First-principles data

We ran PBEsol on magnesium sulfide in P63mc, no. 186 and found that its volume is 22.5 Å³/atom. As measured, MgS (Fm-3m) has a volume of 17.61 Å³/atom (diffraction).